Computed values

the magnesium zinc telluride MgZnTe2 (I-42d, tetragonal) was studied in PET-MAD-S 1.6+D3(BJ) (machine-learned potential), where its formation energy equals -0.80 eV per atom.

Within DFT (PBEsol), Co8InGeAl6 (Fmmm) is found to have a formation energy of -0.45 eV per atom.

Within DFT (r2SCAN), La23AuAl72 intermetallic (P-6m2, hexagonal) is found to have a formation energy of -0.43 eV per atom.

Experiment gives Cu3Au (Pm-3m) a formation enthalpy of -28.45 kJ/mol (quoted from Orr). auricupride (Cu3Au) was studied in PBE0, where its formation energy equals -0.07 eV per atom.

Ti2PbC MAX phase was studied in DFT (r2SCAN), where its formation energy equals -0.68 eV per atom.

Within DFT (r2SCAN), Sc2NiCuC (P4/mmm) is found to have a formation energy of -0.38 eV per atom.

Within DFT (r2SCAN), the lead silver selenide PbAg2Se2 (P-3m1, trigonal) is found to have a formation energy of -0.33 eV per atom.

Within DFT (r2SCAN), Zr3WN4 (Pmm2) is found to have a formation energy of -1.44 eV per atom.

Within DFT (r2SCAN), Y5Ni2Sn intermetallic (I4/mcm, tetragonal) is found to have a formation energy of -0.46 eV per atom.

the tin tantalum vanadium sulfide SnTaVS6 (P-31c, trigonal) was studied in rev-vdW-DF2, where its formation energy equals -0.83 eV per atom.

Within PET-OMat-S (machine-learned potential), MnFeZn2 intermetallic (Fm-3m, cubic) is found to have a formation energy of 0.07 eV per atom.

Within DFT (r2SCAN), YCo4Ga intermetallic (F-43m, cubic) is found to have a formation energy of -0.10 eV per atom.